Ni7Ga [P-6m2] / DFT (r2SCAN) / mean Bader charge (Ni): -0.06 e / mean Bader charge (Ga): 0.42 e
Y5Ga2B8 [P4/mbm] / DFT (r2SCAN) / volume: 14.5 Å³ per atom
amorphous Si66Ba18Al16 oxynitride with 59% N / r²SCAN+rVV10 (remark: a learned potential made the glass) / electronic dielectric constant: 3.48 / static dielectric constant: 9.97
NiPtIrO6 [P-31c], calculated at 600 K / r²SCAN+U / cubic forces at classical thermal displacements percent of harmonic: 19 / four phonon percent of heat carrying phonons scattering: 10 / tunnelling percent of conductivity: 6
ZrAu5 [C2/m] / DFT (r2SCAN) / absorption of a small sphere in water (400 to 700 nm): 13 μm²/μm³ / absorption of a small sphere in water (700 to 1350 nm): 6.1 μm²/μm³
SmNiSn [Pnma], (101) surface, no spin / DFT (r2SCAN) / work function: 3.01 eV
Ba2CaAl2Ge2 [Immm] / DFT (r2SCAN) / field gradient Vzz (Ge): 1.43 ×10²¹ V/m² / field gradient's asymmetry (Ge): 0.92 / quadrupole coupling size (Ge): 6.76 MHz / highest NQR line (Ge): 1.05 MHz
Zr3Cu4Ge4 [Immm] / DFT (r2SCAN) / unscreened plasma energy of free electrons: 3.41 eV / least unscreened plasma energy over polarisations: 3.11 eV / lowest plasmon: 16.87 eV / sunlight absorbed by an opaque piece: 48 % / daylight through a 10 nm film: 20 % / width of hyperbolic range: 0.00 eV
24R-SiC [R3m], at 600 K / DFT (r2SCAN) / frequency below which heat is carried (50%): 197 cm-1 / frequency below which heat is carried (90%): 396 cm-1
alpha-nickel(II) sulfide [P6_3/mmc] / OFR2 / volume: 13.0 Å³ per atom [lab value: volume = 13.71 Å³/atom (300 K, diffraction)]
KSrAsO4·8H2O [I4_1md], conduction electrons / HSE06 with spin–orbit coupling / Seebeck coefficient at 300 K (doping 1e+18 per cm³): -412 μV/K / Seebeck coefficient at 300 K (doping 1e+19 per cm³): -220 μV/K / Seebeck coefficient at 300 K (doping 1e+20 per cm³): -72 μV/K
InSnSb [P6_3mc] / hybrid DFT (HSE06) / density of states within about 0.2 eV of the Fermi level: 0.344 states/eV per atom
La3MnBi5 [P6_3/mcm] / r²SCAN with spin–orbit coupling / orbital moments (spins along c, Mn): 0.094 μB / orbital moments (spins along a, Mn): 0.091 μB
AgTe [Pnma] / r²SCAN+rVV10, corrected for spin-orbit coupling / calculated band gap: 0.49 eV [lab value: band gap = 0.73 eV (orthorhombic)]
Th2As2Se [P-3m1] / LDA+SOC / lowest optical phonon at the zone centre (negative if imaginary): 65.35 cm⁻¹
BaIrGa [P4/nmm] / r²SCAN+rVV10 / resistivity times mean free path along worst axis: 592 ×10⁻¹⁶ Ω m²
Mn3CAs [Cmcm] / DFT (r2SCAN) / shear modulus: 63.9 GPa / Young's modulus: 157 GPa / Poisson ratio: 0.23 / density: 6.77 g/cm³ / hydrostatic bulk modulus: 92.9 GPa / universal anisotropy index: 0.42
Y4GaI5 [C2/m] / r²SCAN+rVV10 / interband ε2 (0.5 eV): 1.7 / interband ε2 (0.75 eV): 0.87 / interband ε2 (1 eV): 1.4 / interband ε2 (1.25 eV): 4.3 / interband ε2 (1.5 eV): 7.2 / interband ε2 (2 eV): 6.1
Ce3Pt5Si [Imma] / DFT (r2SCAN) / states at the Fermi level: 1.07 per eV per atom
B3 beryllium telluride / Meep, on r²SCAN with the gap of HSE06 / wire grid's extinction ratio at 365 nm: 0.8 dB / wire grid's transmittance at 365 nm: 96 %
CrThSe3 [Pnma] / DFT (r2SCAN) / Curie temperature: 87 K / mean field temperature: 130 K / Curie Weiss temperature: 130 K / magnon bandwidth: 38 meV / spin wave stiffness: 52 meV Å² / exchange stiffness: 0.70 pJ/m
CaPd(BO3)2 [R-3] / r²SCAN shifted to the HSE06 gap / refractive index at long wavelengths: 2.19 / electronic permittivity: 4.80 / refractive index at 589 nm: 2.33 / birefringence at long wavelengths: 0.294 / birefringence at 589 nm: 0.372 / Abbe number: 10
Sr3Cu3(PO4)4 [P2_1/c] / r²SCAN+U / volume: 13.2 Å³ per atom
ordered MgSe0.75Te0.25 [Cm], uniaxial [010] strain of +0.5% / DFT-PBEsol / volume: 27.9 Å³ per atom
Y4Rh2IrCu [P4/mmm] / DFT (r2SCAN) / absorption of a small sphere in water (400 to 700 nm): 24 μm²/μm³ / absorption of a small sphere in water (700 to 1350 nm): 6.3 μm²/μm³
U2CmO6 [Cc] / r²SCAN+U / electron density of states mass: 14 m_e / effective density of conduction states at 300 K: 1.3e+21 per cm³ / distance to the next conduction band of its spin: 0.00 eV / distance to the conduction bottom of the other spin: 0.39 eV / hole mass: 6.2 m_e / hole density of states mass: 3.7 m_e
sursassite (Mn2Al3Si3O11(OH)3) / HSE06+D3 (remark: D3 may have made this false; near a switch in D3) / elastic constant C33: 298 GPa / elastic constant C44: 72.2 GPa / elastic constant C66: 95.4 GPa
Ag2BeSiS4 [I-4], S on Si's site / hybrid DFT (HSE06) / transition level above valence band (-1/-2): 1.82 eV / transition level below conduction band (-1/-2): 1.56 eV / transition level above valence band (-2/-4): 2.85 eV / transition level below conduction band (-2/-4): 0.53 eV
NdAuIn [P-62m] / DFT (r2SCAN) / states at the Fermi level per eV per atom of its element (Nd 5d): 0.67 / states at the Fermi level per eV per atom of its element (Au 5d): 0.061 / states at the Fermi level per eV per atom of its element (In 5s): 0.021 / states at the Fermi level per eV per atom of its element (In 5p): 0.39
YInF6 [Fm-3m], Mg_{Y} defect, in the growth environment that most promotes this defect / r²SCAN with HSE06 band edges (remark: further charges may be stable) / formation energy with Fermi level in mid gap: 0.07 eV
MgNbCo2 [P4/mmm] / DFT (r2SCAN) / field gradient Vzz (Mg): -0.86 ×10²¹ V/m² / field gradient's asymmetry (Mg): 0.00 / quadrupole coupling size (Mg): 4.13 MHz / highest NQR line (Mg): 1.24 MHz / field gradient Vzz (Nb): 3.86 ×10²¹ V/m² / field gradient's asymmetry (Nb): 0.00
NiSe2 [P-3m1] / r²SCAN+rVV10 / permittivity at 633 nm (ε1): -6.0 / permittivity at 633 nm (ε2): 24